At the r²SCAN level, AgZn4Al2 (space group R-3m, no. 166) shows a volume of 15.9 Å^3/atom. According to r²SCAN, Ba3CaSb2O9 (space group C2/c, no. 15) has a volume of 15.6 Å^3/atom. When it is measured, the volume is 15.42 Å³/atom (298 K, diffraction). According to GGA-PBEsol, SrPdAs (space group Cmcm, no. 63) has a volume of 23.1 Å^3/atom. At the r2SCAN0+SOC level, In3Al2Sb2As3 (space group R3m, no. 160) (-2% uniaxial strain along [1-100]) shows a volume of 27.9 Å^3/atom. According to HSE, Cs2MgSiS4 (space group I-42m, no. 121) has a volume of 28.9 Å^3/atom. At the PET-MAD-S 1.6 (machine-learned potential) level, AuAlSSe (space group I212121, no. 24) shows a volume of 22.3 Å^3/atom. At the r²SCAN level, HfRuIrIn (space group P63mc, no. 186) shows a volume of 18.1 Å^3/atom. At the r2SCAN+rVV10 level, C8H20AgBiI5N (space group P-1, no. 2) shows a volume of 14.0 Å^3/atom. At the r²SCAN level, ZrVGe (space group P4/nmm, no. 129) shows a volume of 16.8 Å^3/atom. At the DFT-LDA level, Al4NAs2P (space group R3m, no. 160) shows a volume of 18.4 Å^3/atom. At the r²SCAN level, CoPd4Zn (space group P4/mmm, no. 123) (at 6 GPa) (remark: doubtful: the cell isn't fully relaxed) shows a volume of 13.6 Å^3/atom. According to SevenNet-l3i5 (machine-learned potential), MgLa2Co2 (space group Cmmm, no. 65) (+2.4% uniaxial strain along [001]) (remark: doubtful: it relaxed to a cell whose proportions differ from the given one's by over 8%) has a volume of 23.7 Å^3/atom. According to r²SCAN, MgAg9Al2 (space group P4/mmm, no. 123) has a volume of 16.9 Å^3/atom. At the mBEEF level, Sc2TiRu3Si3 (space group Amm2) shows a volume of 14.8 Å^3/atom. At the r²SCAN level, La2HfRh3As4 (space group P-4m2, no. 115) shows a volume of 19.7 Å^3/atom. According to HSE, PbSnZn2Te4 (space group P3m1, no. 156) has a volume of 36.4 Å^3/atom. According to vdW-DF-cx, Co2B (dicobalt boride) (space group I4/mcm, no. 140) has a volume of 8.5 Å^3/atom. When Co2B (I4/mcm) is measured, the volume is 8.85 Å³/atom (diffraction). At the r²SCAN level, K8Ni3H12Br2 (space group Pm-3m, no. 221) shows a volume of 19.3 Å^3/atom. According to GGA-PBEsol, AgNi2IO6 (space group R3) (+1% biaxial strain in the (0001) plane) (remark: not the ground state) has a volume of 11.4 Å^3/atom. At the rVV10 level, matlockite-type strontium fluorochloride shows a volume of 20.0 Å^3/atom. In the lab, it shows a volume of 19.74 Å³/atom (diffraction). At the r2SCAN+rVV10 level, MnTaO2N (space group Cc) shows a volume of 11.4 Å^3/atom. According to r2SCAN+D4, nevskite (BiSe) (space group P-3m1) has a volume of 30.4 Å^3/atom. In the lab, BiSe (Fm-3m) shows a volume of 26.87 Å³/atom (diffraction). At the r²SCAN level, RbEu2F8 (space group C2/m, no. 12) shows a volume of 15.0 Å^3/atom. At the r2SCAN+rVV10 level, Cs2LiCeAt6 (space group Fm-3m, no. 225) shows a volume of 47.2 Å^3/atom.